B2 RuGa [Pm-3m] | BEEF-vdW | volume per atom: 14.1 Å³/atom; vs expt.: volume 13.64 Å³/atom (diffraction)
Th3P4-type La3Te4 | DFT-r2SCAN | volume per atom: 32.8 Å³/atom; vs expt.: volume 31.88 Å³/atom (diffraction)
HfZrZnIn [I4/mmm], at 15 GPa | SevenNet-0 (machine-learned potential) | volume per atom: 17.9 Å³/atom
Nb1 O7 Y3 [#62] | r2SCAN+D3(BJ)-ATM | volume per atom: 13.1 Å³/atom
MoRu2B4 [Immm] | SevenNet-l3i5 (machine-learned potential) | volume per atom: 9.4 Å³/atom
Rh5 W3 [#38] | DFT-HSE06 | volume per atom: 14.2 Å³/atom
In1 Sb1 Sn1 [#186] | TM | volume per atom: 28.2 Å³/atom
L12 yttrium trialuminide [#221] | DFT-r2SCAN | volume per atom: 19.1 Å³/atom
O1 Ti4 [#221] | DFT-r2SCAN | volume per atom: 14.3 Å³/atom
Pd4PtAu4 [I4/mmm] | DFT-r2SCAN | volume per atom: 16.1 Å³/atom
Sr2Ag3Sn [Pmc21] | DFT-r2SCAN | volume per atom: 26.6 Å³/atom
LiNi2P2 [I4/mmm], +1.5% biaxial strain in the (001) plane | DFT-PBEsol | volume per atom: 12.9 Å³/atom; vs expt.: unstrained LiNi2P2 (I4/mmm): volume 13.04 Å³/atom (diffraction)
Cs1 F6 K1 Zr1 [#149], (10-10) biaxial strain, ε = -4.5% | DFT-PBEsol | volume per atom: 21.8 Å³/atom
Co1 Ni1 V1 Zn1 [#99] | DFT-r2SCAN | volume per atom: 11.8 Å³/atom
Cs3 I2 O1 Rb1 [#71], (001) biaxial strain, ε = +1% | DFT-PBEsol | volume per atom: 44.0 Å³/atom
Ru1 S4 Sr2 [#139], pressurized to 2 GPa | PET-MAD-S 1.6 (machine-learned potential) | volume per atom: 22.3 Å³/atom
Pb5 Se6 Sn1 [#162] | r2SCAN+rVV10 | volume per atom: 29.0 Å³/atom
Cu2 Pu1 Rb2 Se4 [#12] | r2SCAN+rVV10 | volume per atom: 25.8 Å³/atom
Mg1 Pt4 Zn3 [#139] | DFT-r2SCAN | volume per atom: 14.4 Å³/atom
Hf1 Mo1 S3 Te1 [#156], pressurized to 2 GPa | r2SCAN+D3(BJ) | volume per atom: 20.4 Å³/atom
Mg1 Sc1 Si6 [#123] | DFT-r2SCAN | volume per atom: 15.5 Å³/atom
magnesium carbodiimide [#194] | DFT-r2SCAN | volume per atom: 10.9 Å³/atom
La2GaAl [R3m] | rVV10 | volume per atom: 27.6 Å³/atom
Ba5 In2 O2 [#12] | r2SCAN+rVV10 | volume per atom: 34.1 Å³/atom